1. Cr₃Se₄ (space group No. 2), +1.5% biaxial strain in the (001) plane: GGA-PBEsol cell parameter a 3.532 Å, b-axis length 6.351 Å, lattice parameter c 6.617 Å, calculated density 6.195 g/cc, mean distance to the closest neighbouring atom 2.478 Å, shortest Cr–neighbor distance in the first coordination shell 2.451 Å [observed: unstrained Cr3Se4 (monoclinic, NiAs-related, C2/m): density 5.818 g/cm³ (X-ray density, X-ray diffraction)]
2. CoRh₂Se₂S₂ (space group No. 74): r²SCAN cell parameter a 6.924 Å, b-axis length 7.009 Å, lattice parameter c 9.865 Å, calculated density 6.753 g/cc, mean distance to the closest neighbouring atom 2.240 Å
3. m-lithium metazirconate: B3LYP cell parameter a 5.547 Å, b-axis length 9.010 Å, lattice parameter c 5.522 Å, lattice parameter β 114.44 degrees [observed: a = 5.427, b = 9.031, c = 5.423 Å (powder X-ray diffraction, on the paper's own axes)]
4. spinel trinickel tetrasulfide: MS2 cell parameter a 9.487 Å [observed: a = 9.48 Å]
5. Pt₃RhCu₂Al₆ (space group No. 107): r²SCAN cell parameter a 4.335 Å, lattice parameter c 17.58 Å, calculated density 9.824 g/cc, mean distance to the closest neighbouring atom 2.591 Å, shortest Rh–neighbor distance in the first coordination shell 2.601 Å, longest Rh–neighbour distance in the first coordination sphere 3.065 Å
6. PbNiBiF (space group No. 129), -0.75% uniaxial strain along [001]: GGA-PBEsol cell parameter a 3.915 Å, lattice parameter c 10.42 Å, calculated density 10.28 g/cc, mean distance to the closest neighbouring atom 2.556 Å, shortest Pb–neighbor distance in the first coordination shell 2.521 Å, longest Pb–neighbour distance in the first coordination sphere 2.521 Å
7. Mg2Hg3Zn2Te7 (space group R3m): HSE06 cell parameter a 4.534 Å, lattice parameter c 77.95 Å, calculated density 6.011 g/cc, mean distance to the closest neighbouring atom 2.755 Å
8. HfZrAu₂Ge₄ (space group No. 99): r²SCAN cell parameter a 3.904 Å, lattice parameter c 9.436 Å
9. RuAgF₆ (space group No. 148), -2.4% uniaxial strain along [0001]: HSE06 cell parameter a 5.676 Å, lattice parameter c 14.85 Å, calculated density 3.885 g/cc, mean distance to the closest neighbouring atom 1.937 Å, shortest F–neighbor distance in the first coordination shell 1.863 Å, longest F–neighbour distance in the first coordination sphere 1.863 Å
10. Hf₇TiC₂N₂ (space group No. 25): r²SCAN cell parameter a 3.265 Å, b-axis length 7.591 Å, lattice parameter c 7.448 Å, calculated density 12.14 g/cc, mean distance to the closest neighbouring atom 2.214 Å
11. Pt₂Cu (space group No. 12), Zn-on-Cu substitution (ZnCu) (next to 2 Cu and 10 Pt), 8.33% Zn: r²SCAN cell parameter a 9.368 Å, b-axis length 5.463 Å, lattice parameter c 6.683 Å, doped-site bond distance d_avg, averaged over the 12 nearest neighbours 2.734 Å, relative change in volume per atom 0.283 %
12. purple plague (AuAl₂) (space group No. 225), Li-on-Al substitution (LiAl), 1 in 32: r²SCAN cell parameter a 6.012 Å, doped-site bond distance d_avg, averaged over the 4 nearest neighbours 2.656 Å, relative change in volume per atom 0.077 %
13. Pb₃S₂I₂ (space group No. 12): r²SCAN cell parameter a 13.99 Å, b-axis length 4.291 Å, lattice parameter c 8.440 Å, calculated density 6.241 g/cc, mean distance to the closest neighbouring atom 2.921 Å, conventional unit cell angle β 99.35 degrees
14. HfTiPd2Ni2Al2 (space group Pmn21), +1% biaxial strain in the (001) plane: r²SCAN cell parameter a 4.384 Å, b-axis length 8.800 Å, lattice parameter c 6.032 Å, calculated density 8.714 g/cc, mean distance to the closest neighbouring atom 2.603 Å, shortest Al–neighbor distance in the first coordination shell 2.587 Å
15. Rb₂TeCl₆ (rubidium hexachlorotellurate) (space group No. 87): r²SCAN cell parameter a 7.253 Å, lattice parameter c 10.37 Å
16. TlMnOSe (space group No. 129): r²SCAN cell parameter a 4.163 Å, lattice parameter c 10.11 Å, calculated density 6.716 g/cc, mean distance to the closest neighbouring atom 2.409 Å
17. ScSb2Se2S2Br (space group C2/m), +1% uniaxial strain along [010]: r2SCAN+D3(BJ) cell parameter a 12.49 Å, b-axis length 3.842 Å, lattice parameter c 9.339 Å, calculated density 4.895 g/cc, mean distance to the closest neighbouring atom 2.690 Å, shortest Se–neighbor distance in the first coordination shell 2.683 Å
18. HgZnSn2Sb4 (space group Ama2): r²SCAN cell parameter a 9.079 Å, b-axis length 9.087 Å, lattice parameter c 12.94 Å, calculated density 6.161 g/cc, mean distance to the closest neighbouring atom 2.706 Å, mean interatomic distance between mercury and its 4 nearest neighbouring atoms 2.770 Å
19. Ti5O9 (space group P-1), Mg substituting for Ti (site 1 of 6), 1 in 10: r²SCAN cell parameter a 5.566 Å, b-axis length 7.114 Å, lattice parameter c 8.444 Å, doped-site bond distance d_avg, averaged over the 6 nearest neighbours 2.071 Å, relative change in volume per atom -0.576 %
20. K₂Sn₄SeS₇ (space group No. 1), +3% biaxial strain in the (010) plane: HSE06 cell parameter a 6.523 Å, b-axis length 7.258 Å, lattice parameter c 10.12 Å, calculated density 3.130 g/cc, mean distance to the closest neighbouring atom 2.526 Å, shortest K–neighbor distance in the first coordination shell 3.242 Å
21. B₅Al₃PSb₇ (space group No. 25), -2.4% uniaxial strain along [100]: r²SCAN cell parameter a 3.778 Å, b-axis length 7.851 Å, lattice parameter c 11.27 Å, calculated density 5.057 g/cc, mean distance to the closest neighbouring atom 2.298 Å, shortest P–neighbor distance in the first coordination shell 2.022 Å
22. In₂Se (indium(I) selenide) (space group No. 58), at 8 GPa: r²SCAN cell parameter a 11.04 Å, b-axis length 14.33 Å, lattice parameter c 3.645 Å, calculated density 7.110 g/cc, mean distance to the closest neighbouring atom 2.719 Å, shortest Se–neighbor distance in the first coordination shell 2.691 Å [observed: In2Se (phase not stated) at ambient pressure: density 6.17 g/cm³]
23. TiTaW2Mo4 (space group R-3m): r²SCAN cell parameter a 4.486 Å, lattice parameter c 43.80 Å
24. MgYNi₂Ga₂ (space group No. 12): r²SCAN cell parameter a 7.206 Å, b-axis length 4.157 Å, lattice parameter c 6.652 Å, calculated density 6.168 g/cc, mean distance to the closest neighbouring atom 2.566 Å, mean interatomic distance between yttrium and its 14 nearest neighbouring atoms 3.165 Å
25. GeSb₃Se₆ (space group No. 1): rVV10 cell parameter a 6.963 Å, b-axis length 6.964 Å, lattice parameter c 8.374 Å
26. HfTe₂ (hafnium ditelluride) (space group No. 186): r2SCAN+D3(BJ) cell parameter a 3.969 Å, lattice parameter c 13.72 Å, calculated density 7.692 g/cc, mean distance to the closest neighbouring atom 2.878 Å
27. K2MoOF5 (space group I4mm): HSE06 (remark: doubtful: two programs disagree under PBEsol) cell parameter a 6.050 Å, lattice parameter c 8.710 Å, mean K-site bond distance (CN = 12) 3.061 Å
28. Mn2SnS4 (space group Cmmm), P substituting for S (5-fold site), 1 in 16: r²SCAN cell parameter a 7.318 Å, b-axis length 10.42 Å, lattice parameter c 3.664 Å, doped-site bond distance d_avg, averaged over the 5 nearest neighbours 2.542 Å, relative change in volume per atom -0.744 %
29. Ca2AgO6I (space group R3): GGA-PBEsol cell parameter a 5.729 Å, lattice parameter c 15.17 Å
30. Ca₂SnO₄ (calcium orthostannate) (space group No. 55): r²SCAN cell parameter a 5.745 Å, b-axis length 9.713 Å, lattice parameter c 3.266 Å, calculated density 4.790 g/cc, mean distance to the closest neighbouring atom 2.154 Å, mean interatomic distance between calcium and its 7 nearest neighbouring atoms 2.438 Å [observed: a = 5.75, b = 9.699, c = 3.266 Å (orthorhombic Pb2PtO4-type, powder XRD, on the paper's own axes)]
31. HfTaGaC (space group P-3m1), -1% biaxial strain in the (11-20) plane: r²SCAN cell parameter a 3.175 Å, lattice parameter c 13.57 Å, calculated density 12.27 g/cc, mean distance to the closest neighbouring atom 2.354 Å, shortest Hf–neighbor distance in the first coordination shell 2.224 Å, longest Hf–neighbour distance in the first coordination sphere 2.239 Å
32. TaRh₅ (space group No. 65): r²SCAN cell parameter a 3.849 Å, b-axis length 11.50 Å, lattice parameter c 3.862 Å, calculated density 13.51 g/cc, mean distance to the closest neighbouring atom 2.688 Å